With HSE06, we obtain for a Sn-on-Sb substitution (Sn_Sb) (site 4 of 4) in Ga4HgSb4Se (Cm) (1 out of 12) a calculated largest energy gap near the Fermi level of 0.251 eV and a calculated electronic gap between occupied and empty levels of 0.000 eV.
With r2SCAN, we obtain for a Cl-on-F substitution (Cl_F) (site 1 of 5) in F11NaTiZr2 (C2/m) (1 out of 22) a calculated largest energy gap near the Fermi level of 4.524 eV and a calculated electronic gap between occupied and empty levels of 0.346 eV.
Calculations on a neutral Mo-site vacancy (V_Mo) in GeLa2MoO8 (I-4) (48-atom supercell) with r2SCAN yield a calculated largest energy gap near the Fermi level of 1.128 eV and a calculated electronic gap between occupied and empty levels of 0.078 eV.
With HSE12, we obtain for a neutral Ag-on-Se antisite defect (Ag_Se) (3-fold site) in a sheet of AgBSe2 (32-atom supercell) a calculated largest energy gap near the Fermi level of 1.161 eV, a M_tot per cell of 1 Bohr magnetons and a largest on-site spin moment of 0.181 Bohr magnetons.
Calculations on Pt3S4Se4Sn (P-3m1) with rVV10 yield a calculated largest energy gap near the Fermi level of 0.209 eV and a calculated electronic gap between occupied and empty levels of 0.209 eV.
With HSE06, we obtain for a neutral Ag-site vacancy (V_Ag) in AgCaLaSe3 (P2_1/m) (24-atom supercell) a calculated largest energy gap near the Fermi level of 1.408 eV and a calculated electronic gap between occupied and empty levels of 0.000 eV.
Calculations on a neutral N-site vacancy (V_N) (site 5 of 6) in GaIn5N6 (Cm) (36-atom supercell) with r2SCAN+rVV10 yield a calculated largest energy gap near the Fermi level of 1.201 eV and a calculated electronic gap between occupied and empty levels of 0.000 eV.
With HSE06, we obtain for an Al-on-Hg substitution (Al_Hg) (site 2 of 2) in CdHgSe3Zn (P1) (1 out of 4) a calculated largest energy gap near the Fermi level of 1.081 eV and a calculated electronic gap between occupied and empty levels of 0.000 eV.
With HSE06, we obtain for Se substituting for As in InGa3P2As2 (Amm2) (1 in 8) a calculated largest energy gap near the Fermi level of 1.127 eV and a calculated electronic gap between occupied and empty levels of 0.000 eV.
With evGW0@r2SCAN, we obtain for Cd3S3Te2Zn2 (Cm) a calculated largest energy gap near the Fermi level of 1.543 eV and a calculated electronic gap between occupied and empty levels of 1.543 eV.
Calculations on a Mn-on-Ag substitution (Mn_Ag) in AgGaO4Pt (Imma) (1 out of 4) with r2SCAN yield a calculated largest energy gap near the Fermi level of 0.665 eV and a calculated electronic gap between occupied and empty levels of 0.000 eV.
When undoped ZrS3 (P21/m) is measured, the band gap is 1.91 eV. Calculations on Lu substituting for Zr in ZrS3 (P21/m) (1 in 8) with HSEsol yield a calculated largest energy gap near the Fermi level of 1.476 eV, a calculated electronic gap between occupied and empty levels of 0.158 eV, a M_tot per cell of 1 Bohr magnetons and a largest on-site spin moment of 0.114 Bohr magnetons.
Calculations on a Si-on-In substitution (Si_In) (site 2 of 2) in Al3GaIn2P6 (Pm) (1 out of 4) with HSE06 yield a calculated largest energy gap near the Fermi level of 1.627 eV and a calculated electronic gap between occupied and empty levels of 0.000 eV.
Calculations on a neutral Na-site vacancy (V_Na) (site 1 of 2) in AgI6Na2Y (R3) (30-atom supercell) with LDA (remark: doubtful: the moment doesn't fit the electron count, so bands are partly filled on this k-mesh) yield a calculated largest energy gap near the Fermi level of 2.501 eV and a calculated electronic gap between occupied and empty levels of 0.000 eV.
Calculations on a neutral Zn-on-Mg antisite defect (Zn_Mg) (site 2 of 3) in Cd3Mg3O8Zn2 (Amm2) (32-atom supercell) with DD-r2SCANH yield a calculated largest energy gap near the Fermi level of 2.864 eV and a calculated electronic gap between occupied and empty levels of 2.864 eV.
Calculations on a Re-on-Cu substitution (Re_Cu) in BaCu2O2 (I4_1/amd) (dopant: Re, 12.5%) with r2SCAN yield a calculated largest energy gap near the Fermi level of 0.614 eV and a calculated electronic gap between occupied and empty levels of 0.614 eV.